Simulation summary

Within r2SCAN+U, K₂FeIrO₆ (space group Fm3̄m) is found to have a net moment of 0.0 μB/atom. WPt₆Ag (space group P4/mmm) was studied in DFT-r2SCAN, where its electrons per atom (filled shells, W 5d) equals 4.7, its band centre from the Fermi level (filled shells, W 5d) equals -4.10 eV, its electrons per atom (filled shells, Pt 5d) equals 8.9, its band centre from the Fermi level (filled shells, Pt 5d) equals -3.61 eV, its electrons per atom (filled shells, Ag 4d) equals 9.8 and its band centre from the Fermi level (filled shells, Ag 4d) equals -4.31 eV. CoTa2O6 (space group P42/mnm) was studied in DFT-HSE06, where its computed least direct gap equals 3.91 eV. As measured, it has a band gap of 3.22 eV (trirutile, powder, UV-Vis diffuse reflectance). Sn₄TeS₃ (space group Pm) was studied in DFT-r2SCAN (remark: signs depend on the cell's orientation), where its second-harmonic coefficient (d12) equals 146 pm/V, its second-harmonic coefficient (d33) equals 114 pm/V, its second-harmonic coefficient (d11) equals 82.4 pm/V, its second-harmonic coefficient (d32) equals -60.6 pm/V, its second-harmonic coefficient (d31) equals -48.4 pm/V and its second-harmonic coefficient (d13) equals -8.63 pm/V. Within DFT-HSE06, neutral antisite hafnium on the vanadium sublattice in HfVO₄ (space group P2/c) (periodic cell with 24 atoms) is found to have a computed gap between filled and empty levels of 2.644 eV, a net spin moment of the cell of 3 μB and a largest spin moment on one atom of 0.987 μB. K₂Ni₂TeO₆ (space group C2/m) was studied in r2SCAN+U shifted to the HSE06 gap, where its onset of direct absorption at 1 per μm equals 5.01 eV, its computed onset above band gap equals 0.83 eV, its onset of direct absorption at 10 per μm equals 5.28 eV, its direct absorption at 589 nm equals 0.00 per μm and its efficiency of an ideal solar cell 0.5 μm thick by direct absorption equals 0.0 %. Within r2SCAN+U, Na₃Ga₃VO₈ (space group C2/m) is found to have a net moment of 0.0 μB/atom. RaPb₃O₄ (space group P6̄2c) was studied in DFT-r2SCAN, where its mean Bader charge (Ra) equals 1.62 e, its mean Bader charge (Pb) equals 1.15 e and its mean Bader charge (O) equals -1.27 e. NaTi2Cl6 (space group P-31m) was studied in DFT-PBEsol (remark: doubtful: it relaxed to a cell whose proportions differ from the given one's by over 8%; without LO-TO splitting), where its top optical phonon equals 348 cm-1. Within DFT-r2SCAN, a (101) slab of Sr₂Ag (space group I4/mcm) (13.2 Å thin film) is found to have a mean distance to the nearest neighbour of 3.226 Å, a distance between the film's outermost nuclei of 11.54 Å and a shortest distance between two atoms of 3.010 Å. Within r2SCAN+rVV10, Nb₂MoTe₄ (space group P6₃/m) is found to have a density of 7.37 g/cm³, an energy above competing phases of 29 meV/atom and a cohesive energy of 4.67 eV/atom. Within r2SCAN+rVV10, RhBi4 (space group P4/nbm) is found to have a states at the Fermi level per eV per atom of its element (Rh 4d) of 0.54, a states at the Fermi level per eV per atom of its element (Bi 6s) of 0.057 and a states at the Fermi level per eV per atom of its element (Bi 6p) of 0.47.